| crystal | symmetry | system | method | remark | result | expt. |
|---|---|---|---|---|---|---|
| Mg2Pt | I4/mcm, #140 | - | r2SCAN | - | ZPE-induced relative change in equilibrium volume 0.52 % of volume; V(300 K) 18.98 A^3/atom; ρ(300 K) 7.11 g cm⁻³; B_static 76 GPa; bulk modulus (0 K) 74 GPa; bulk modulus (300 K) 72 GPa | - |
| NaAg2PO4 | I-42m, #121 | - | r2SCAN | - | conduction-band density-of-states effective mass 0.44 m₀; effective conduction band density of states (300 K) 7.2e+18 cm⁻³; energy difference between the first and second conduction bands 4.23 eV; m_h* 1.0 m₀; density-of-states mass m_d* for holes 1.1 m₀; effective density of states at the valence band edge at room temperature 3e+19 cm⁻³ | - |
| La5In | P-62m, #189 | - | r2SCAN | - | real part ε_1 of the complex permittivity for 633 nm light -12; absorptive part ε_2 of the complex permittivity for 633 nm light 26 | - |
| half-Heusler YNiSb | - | -1.2% biaxial strain in the (001) plane | PBEsol | - | wavenumber of the lowest-lying optical phonon at the Brillouin zone centre (negative if imaginary) 173.7 cm-1 | - |
| Ti3Pd12Zn | P4/mmm, #123 | - | r2SCAN | - | absorption cross section per unit volume of a small sphere in water from 400 to 700 nm 8.6 μm²/μm³; absorption cross section per unit volume of a small sphere in water from 700 to 1350 nm 2.1 μm²/μm³ | - |
| Ge3Si3C2 | Pmm2, #25 | - | PET-OMat-S (machine-learned potential) | without LO-TO splitting | maximum zone-center phonon frequency (no LO-TO splitting) 594 cm-1 | - |
| ThCr2Si2-type BaCo2As2 (0 0 1) surface | - | outermost layer a half-occupied layer of Ba, subsurface As | r2SCAN | - | Ba surface-atom displacement along the outward normal, referenced to the slab center -0.38 Å | - |
| KTmMgBr6 | P-31c, #163 | - | r2SCAN+rVV10 | - | in-plane (ab) electron effective mass 1.4 m₀; c-axis electron effective mass 7.2 m₀ | - |
| SnHgS2 (1 0 0) surface | P-1, #2 | 11.2 Å film | TM | doubtful: it includes the strain energy of another functional's geometry | γ_surf 0.33 J m⁻² | - |
| DyCo(CN)6 (10-10) surface | P63/mmc, #194 | outermost layer 2 N, subsurface Dy, from the bulk band edges | r2SCAN | 4f levels left out | surface IP 7.74 eV | - |
| Sc2NbPd9 | P4/mmm, #123 | - | r2SCAN | - | main component V_zz of the EFG tensor at Sc 0.19 ×10²¹ V/m²; Sc quadrupolar asymmetry parameter η_Q 0.00; modulus of the scandium nuclear quadrupole coupling e²Qq/h 1.00 MHz; highest pure quadrupole resonance frequency of scandium 0.215 MHz; main component V_zz of the EFG tensor at Nb -1.27 ×10²¹ V/m²; Nb quadrupolar asymmetry parameter η_Q 0.00 | - |
| trigonal BaSi2 | - | -1.6% uniaxial strain along [11-20] | rMS-RPBEl | - | atomic volume 25.5 A^3/atom | unstrained BaSi2 (P-3m1): volume = 25.20 Å³/atom (diffraction) |
| P63/mmc Hf(0001) on I-42m Cu2ZnSiTe4(103), fit 3 | - | - | r2SCAN+rVV10 | - | minimum interfacial distance 2.54 Å; interfacial dipole energy -0.314 eV | - |
| NaPoSeS | P2/c | 2 + 2 superlattice | r2SCAN | - | formation enthalpy -0.61 eV per atom | - |
| Sr2Pd6Sb | C2/m, #12 | - | r2SCAN | - | 4d orbital population per Pd atom (occupied states) 9.5; occupied Pd 4d band centre relative to E_F -2.71 eV; 5s orbital population per Sb atom (occupied states) 1.6; occupied Sb 5s band centre relative to E_F -10.31 eV; 5p orbital population per Sb atom (occupied states) 3.5; occupied Sb 5p band centre relative to E_F -4.07 eV | - |
| MnPd7Bi2As2 | I4/mmm, #139 | - | r2SCAN | - | formation enthalpy -0.33 eV per atom | - |
| Ba2CuIrO6 | I4/m, #87 | - | r2SCAN | - | elastic modulus c11 265 GPa; elastic modulus c12 82.7 GPa; elastic modulus c13 96.1 GPa; elastic modulus c33 117 GPa; elastic modulus c44 58.5 GPa; elastic modulus c66 50.0 GPa | - |
| SrCaTeSe | R3m | Li on Sr's site, in the growth that favours it most | r2SCAN+rVV10 with HSE06 band edges | further charges may be stable | E_form (E_F at midgap) 0.19 eV | - |
| FePt5As | P4/mmm | - | r2SCAN | - | maximum ρλ over the transport axes 41.3 ×10⁻¹⁶ Ω m² | - |
| Cr2SiO4 | Fddd, #70 | - | revPBE | in its own antiferromagnetic order | net spin moment 0.00 Bohr magnetons per atom | - |
| KRb2TlCl6 | R-3 | - | LDA | - | formation enthalpy -1.66 eV per atom | - |
| GaP(110)–Li interface | - | - | r2SCAN with HSE06 band edges | this method failed a lab check: a barrier's change between two contacts on one III–V crystal; this method failed a lab check: a barrier's change between two nitrides or other such compounds on Si or Ge | Schottky barrier height for electrons 0.241 eV; Schottky barrier height for holes 1.99 eV | - |
| orthorhombic Ni2Si(001)/SiO2(100) (I-42d), coincidence cell 2 | - | - | r2SCAN+rVV10 with HSE06 band edges | this method failed a lab check: a barrier's change between two metals on one substrate | Schottky barrier height for electrons 3.45 eV; Schottky barrier height for holes 4.38 eV | - |
| Ag2Ga7 | P-31m, #162 | - | r2SCAN | - | density of states at the Fermi level 0.36 per eV per atom | - |